Simulation summary

Crystal  Space group  Theory  Result  observed
BaSrYNbO6  #216  r²SCAN  calculated lowest direct bandgap 3.54 eV  -
TlCrGe2Br8  #147  HSE06  calculated lowest direct bandgap 2.58 eV; calculated band gap in the presence of spin-orbit coupling 2.35 eV  -
GaBr3  #14  HSE06  calculated lowest direct bandgap 4.45 eV; calculated band gap in the presence of spin-orbit coupling 4.36 eV  -
Cu5Mn2O10  #2  r²SCAN+U  calculated lowest direct bandgap 1.45 eV  -
AgGaO2  #160  r²SCAN  calculated lowest direct bandgap 1.65 eV  AgGaO2 (Pna21): band gap 2.19 eV (powder)
RbKCdH4  #63  HSE06  calculated lowest direct bandgap 4.20 eV; calculated band gap in the presence of spin-orbit coupling 4.01 eV  -
rhombohedral Ca3SiO5  #160  GW (G0W0@r²SCAN)  calculated lowest direct bandgap 5.70 eV; quasi-particle pole strength at the valence band top 0.78; CBM quasiparticle weight Z 0.86  -
C4H12CuN8  #2  HSE06  calculated lowest direct bandgap 3.03 eV  -